## LaNi₂Ga₂ (I4/mmm), keeping the LaAg₂Ga₂ lattice
PBEsol+DMFT results
electronic specific heat coefficient Cel/T: 11.980 mJ/(mol K²)

## Ti2ZnN (R-3m)
PBEsol+DMFT results
electronic specific heat coefficient Cel/T: 8.464 mJ/(mol K²)

## ZrNiSi (P4/nmm), (001) surface, 6.3 Å film
PBEsol+DMFT results
electronic specific heat coefficient Cel/T: 2.781 mJ/(mol K²)

## TaPd (P4/nmm), (110) face, thickness t = 9.3 Å
PBEsol+DMFT results
electronic specific heat coefficient Cel/T: 3.626 mJ/(mol K²)

## Ta₃Ni (P4/mmm)
PBEsol+DMFT results
electronic specific heat coefficient Cel/T: 8.752 mJ/(mol K²)

## MnGa4 (Im-3m), +1% biaxial strain in the (001) plane
PBEsol+DMFT results
electronic specific heat coefficient Cel/T: 19.625 mJ/(mol K²)
lab value: MnGa4 (Im-3m): Sommerfeld coefficient = 9.15 mJ/(mol K²) (at low temperatures, by relaxation calorimetry, on several crystals glued together)

## vanadium(IV) sulfide (VS₂) (R3̄m)
PBEsol+DMFT results
remark: not the ground state
electronic specific heat coefficient Cel/T: 9.642 mJ/(mol K²)

## triiron aluminide (Fe₃Al) (Cmcm)
PBEsol+DMFT results
electronic specific heat coefficient Cel/T: 71.76 mJ/(mol K²)

## Ag₂NiSnS₄ (Fmm2)
PBEsol+DMFT results
electronic specific heat coefficient Cel/T: 27.144 mJ/(mol K²)

## CoAg₂Al₂ (R3m), (112̄0) face, thickness t = 4.2 Å
PBEsol+DMFT results
electronic specific heat coefficient Cel/T: 57.20 mJ/(mol K²)

## Heusler NbCo2Al (Fm-3m), (110) surface, 4.2 Å film
PBEsol+DMFT results
electronic specific heat coefficient Cel/T: 12.736 mJ/(mol K²)

## NbIr₂ (I4₁/amd)
PBEsol+DMFT results
electronic specific heat coefficient Cel/T: 4.395 mJ/(mol K²)

## Pd₄Ni (Immm), keeping the Rh₄Ni lattice
PBEsol+DMFT results
electronic specific heat coefficient Cel/T: 40.825 mJ/(mol K²)

## Y₂Cr₂B₃ (C2/m)
PBEsol+DMFT results
electronic specific heat coefficient Cel/T: 13.125 mJ/(mol K²)

## TiIrCuAl6 (P4mm)
PBEsol+DMFT results
electronic specific heat coefficient Cel/T: 8.658 mJ/(mol K²)

## Sc₅CoAg₄ (P4/mmm), (101) face, thickness t = 9.6 Å
PBEsol+DMFT results
electronic specific heat coefficient Cel/T: 23.41 mJ/(mol K²)

## V₃ZrS₃Se₅ (Cm), keeping the Hf₃ZrS₃Se₅ lattice
PBEsol+DMFT results
electronic specific heat coefficient Cel/T: 106.75 mJ/(mol K²)

## anti-CdI2-type dititanium monoxide (Ti2O)
PBEsol+DMFT results
electronic specific heat coefficient Cel/T: 3.018 mJ/(mol K²)

## WRu₈ (I4/mmm)
PBEsol+DMFT results
electronic specific heat coefficient Cel/T: 26.973 mJ/(mol K²)

## Ru₂AgNi₃ (Pm)
PBEsol+DMFT results
electronic specific heat coefficient Cel/T: 42.636 mJ/(mol K²)

## molybdenum(IV) bromide (MoBr₄) (C2/m)
PBEsol+DMFT results
electronic specific heat coefficient Cel/T: 25.055 mJ/(mol K²)

## 1T-VSe2 (P-3m1)
PBEsol+DMFT results
electronic specific heat coefficient Cel/T: 12.300 mJ/(mol K²)

## TiV₂SSe₅ (P3m1)
PBEsol+DMFT results
electronic specific heat coefficient Cel/T: 38.097 mJ/(mol K²)

## Rh₃Co₄Ru (Cm)
PBEsol+DMFT results
electronic specific heat coefficient Cel/T: 59.480 mJ/(mol K²)

## LaRuIn (P6̄2m), (101̄0) face, thickness t = 6.4 Å
PBEsol+DMFT results
electronic specific heat coefficient Cel/T: 2.208 mJ/(mol K²)

## Hf₂Ir₂Co₂InSn (P4̄m2)
PBEsol+DMFT results
electronic specific heat coefficient Cel/T: 73.272 mJ/(mol K²)

## Ru₂IrO₆ (P3̄m1)
PBEsol+DMFT results
electronic specific heat coefficient Cel/T: 9.882 mJ/(mol K²)

## Y₃Ru₂In (P4/mmm)
PBEsol+DMFT results
electronic specific heat coefficient Cel/T: 8.844 mJ/(mol K²)

## CaMgFeGa2 (P4/mmm)
PBEsol+DMFT results
remark: not the ground state
electronic specific heat coefficient Cel/T: 6.835 mJ/(mol K²)

## La₄NiGa₃ (Pmm2)
PBEsol+DMFT results
electronic specific heat coefficient Cel/T: 22.680 mJ/(mol K²)

## AlMo4 (I4/m)
PBEsol+DMFT results
electronic specific heat coefficient Cel/T: 7.745 mJ/(mol K²)

## Sc₃IrRhPb (P4mm)
PBEsol+DMFT results
electronic specific heat coefficient Cel/T: 6.660 mJ/(mol K²)